First-principles data

Calculations on electrons in KCd(CO3)F (space group P-6c2) with HSE06 with spin–orbit coupling yield a Seebeck coefficient at 900 K (doping 1e+18 per cm³) of -560 μV/K, a Seebeck coefficient at 900 K (doping 1e+19 per cm³) of -363 μV/K and a Seebeck coefficient at 900 K (doping 1e+20 per cm³) of -177 μV/K.
Calculations on Sc2Zn16Si (space group R3m) with r2SCAN yield a plasma frequency of 4.06 eV, a rms Fermi velocity of 6.28 ×10⁵ m/s, a resistivity times mean free path of 20.1 ×10⁻¹⁶ Ω m², a lowest plasma frequency of 3.78 eV, a highest plasma frequency of 4.56 eV and a resistivity times mean free path along best axis of 17.7 ×10⁻¹⁶ Ω m².
With r2SCAN, we obtain for CaScAg6 (space group C2/m) an absorption of a small sphere in water (400 to 700 nm) of 25 μm²/μm³ and an absorption of a small sphere in water (700 to 1350 nm) of 6.0 μm²/μm³.
With r2SCAN, we obtain for zincblende CdS (uniaxial strain ε = +0.5% along [001]) an energy relative to the unstrained cell of 0.058 meV/atom and a uniaxial stress, positive in tension of 0.133 GPa.
Calculations on a Hf3W/hafnium silicate gate stack with r2SCAN (remark: a learned potential made the glass; this method failed a lab check: effective work function on HfO₂) yield an effective work function of 3.881 eV.
Calculations on ErCoSi2 (space group Cmcm) with r2SCAN yield a resistivity times mean free path along worst axis of 33.8 ×10⁻¹⁶ Ω m².
Calculations on TeO3 (space group C2/m) with HSE06 yield a calculated layer band gap of 4.49 eV.
Calculations on C8H24O12Si8 (space group R-3) with r2SCAN+rVV10 yield an energy above hull of 20 meV/atom, a cohesive energy of 4.87 eV/atom and a density of 1.63 g/cm³.
Calculations on AgBIF4 (space group C2/m) with r2SCAN+rVV10 yield an electrons per atom (filled shells, F 2p) of 5.6 and a band centre from the valence band top (filled shells, F 2p) of -4.74 eV.
Calculations on TeSe3O (space group P1) with HSE06 with spin–orbit coupling yield a undoped carriers of each sign (900 K) of 5.3e+15 per cm³.
With r2SCAN, we obtain for Li5RhO5 (space group C2/m) a net magnetic moment of 0.00 μB per atom.
Calculations on CaY2Te4 (space group Imma) with r2SCAN+rVV10 yield a highest phonon frequency of 221 cm-1, a highest longitudinal phonon frequency at gamma of 221 cm-1, a mean phonon frequency of 116 cm-1, a Debye temperature of the mean phonon frequency of 223 K, a widest phonon gap of 0 cm-1 and a zero point energy of 21.7 meV/atom.
With PBEsol, we obtain for Ir4Pd2InGa5 (space group I4/mmm) a calculated band gap of 0.00 eV.
With r2SCAN, we obtain for HfCo4As2 (space group P42/mnm) a mean Bader charge (Hf) of 1.74 e, a mean Bader charge (Co) of 0.03 e and a mean Bader charge (As) of -0.92 e.
Experimentally, SnSe2 (P-3m1) has a volume of 25.73 Å³/atom (diffraction). Calculations on 1T-SnSe2 (space group P-3m1) with r2SCAN+D3(BJ) yield a volume of 26.3 Å³ per atom.
With r2SCAN, we obtain for CoAuZn5 (space group P4/mmm) a nearest neighbours (Co–Zn) of 2.58 Å, a nearest neighbours (Zn–Zn) of 2.58 Å and a nearest neighbours (Au–Zn) of 2.66 Å.
With PBE0, we obtain for the aluminum-lanthanum pair (AlHf–LaHf) in HfZrO4 (space group Pc) (modeled as an ordered alloy) (remark: the host may rearrange around Al_Hf–La_Hf(+2); the host may rearrange around Al_Hf–La_Hf(+1)) a transition level above valence band (+2/+1) of 0.80 eV.
Measurements on Sr2SnO4 (Cmce) find an optical gap of 4.6 eV (roughly, at an unstated temperature, by optical absorption). With GW (G₀W₀@r2SCAN), we obtain for Ruddlesden-Popper Sr2SnO4 (space group I4/mmm) a calculated band gap of 5.16 eV.
Calculations on F on S's site in AlPS4 (space group P-42c) (in the growth that favours it most) with r2SCAN+rVV10 with HSE06 band edges yield a formation energy with Fermi level in mid gap of 1.91 eV.
With r2SCAN, we obtain for BaMg2In3 (space group Cmcm) a colour CIELAB (L*) of 85, a colour CIELAB (a*) of 0.00, a colour CIELAB (b*) of 0.00 and a colour CIELAB (C*) of 0.00.
With HSE06, we obtain for TiNi4Ga (space group F-43m) a density of states within about 0.2 eV of the Fermi level of 0.460 states/eV per atom.
Calculations on C2H12B2N2 (space group P21/c) with r2SCAN+rVV10 (remark: doubtful) yield a mean electron effective mass of 1.26 electron masses.
With PBEsol, we obtain for Zr3Ni4Ge2Si2 (space group Immm) a calculated band gap of 0.00 eV.
Calculations on the MnNi2Al3 (110) surface (space group P4/mmm) (7.9 Å slab) with r2SCAN yield a calculated band gap of 0.00 eV.